composition & method & conventional cell volume \\
\hline
Ge2N2O (Cmc21, 20 atoms per cell, diffraction) & experiment & 273.6 Å³, or 13.68 Å³ per atom \\
BaHBr (PbFCl type, P4/nmm, Z = 2) & experiment & 153.6 Å³, or 25.60 Å³ per atom \\
ErCrB4 (Pbam, Z = 4, polycrystal, powder X-ray diffraction) & experiment & 231.5 Å³, or 9.65 Å³ per atom \\
NbFeTe2 (orthorhombic LT phase, Pmna, Z = 4, single crystal, Pncm setting, single-crystal XRD) & experiment & 359 Å³, or 22.44 Å³ per atom \\
B3Ru7 (P63mc, 20 atoms per cell, diffraction) & experiment & 227.4 Å³, or 11.37 Å³ per atom \\
Mo3Sn (A15, Pm-3n, 8 atoms per cell) & experiment & 131.9 Å³, or 16.48 Å³ per atom \\
SmFe4Cu3O12 (Im-3, 40 atoms per cell, 100 K, diffraction) & experiment & 401.2 Å³, or 10.03 Å³ per atom \\
RbOs2O6 (β-pyrochlore, Fd-3m, 72 atoms per cell) & experiment & 1035 Å³, or 14.37 Å³ per atom \\
Ag2Te3Mo3O16 (C2, Z = 2, 293 K, diffraction) & experiment & 682.8 Å³, or 14.22 Å³ per atom \\
CdCO3 (R-3m, hexagonal axes, Z = 3, diffraction) & experiment & 169.8 Å³, or 11.32 Å³ per atom \\
Li2CeP2 (hexagonal, P-3m1, Z = 1, X-ray diffraction) & experiment & 103.9 Å³, or 20.77 Å³ per atom \\
PrHg (A2, possibly ordered as B2, Pm-3m, 2 atoms per cell) & experiment & 54.44 Å³, or 27.22 Å³ per atom \\
SrAg4Sb2 (R-3m, hexagonal axes, Z = 3, 295 K, diffraction) & experiment & 487.1 Å³, or 23.19 Å³ per atom \\
CH7O4N7 (Pc, Z = 2, 293 K, diffraction) & experiment & 364.5 Å³, or 9.59 Å³ per atom \\
TiMn2O4 (Fd-3m, 56 atoms per cell, diffraction) & experiment & 653.7 Å³, or 11.67 Å³ per atom \\
Zn2SiO4 (willemite, R-3, hexagonal axes, 126 atoms per cell) & experiment & 1566 Å³, or 12.43 Å³ per atom \\
Ag5SbS4 (Cmc21, 40 atoms per cell, single crystal, 293 K, single-crystal X-ray diffraction) & experiment & 832.1 Å³, or 20.80 Å³ per atom \\
Ho (α, hP2, P63/mmc, 2 atoms per cell, 298 K) & experiment & 62.28 Å³, or 31.14 Å³ per atom \\
YbHg (Pm-3m, 2 atoms per cell, diffraction) & experiment & 51.94 Å³, or 25.97 Å³ per atom \\
Na3HS2O8 (P21/c, Z = 4, 294 K, diffraction) & experiment & 720.9 Å³, or 12.87 Å³ per atom \\
H4C2NO (Pnma, 64 atoms per cell, 296 K, diffraction) & experiment & 607 Å³, or 9.48 Å³ per atom \\
InHg (R-3m, hexagonal axes, Z = 3, diffraction) & experiment & 146.1 Å³, or 24.34 Å³ per atom \\
MnPtSn (cubic half-Heusler, F-43m, Z = 4, 300 K, powder XRD) & experiment & 244.1 Å³, or 20.35 Å³ per atom \\
AgCrSe2 (R3m, hexagonal axes, Z = 3) & experiment & 250.4 Å³, or 20.86 Å³ per atom \\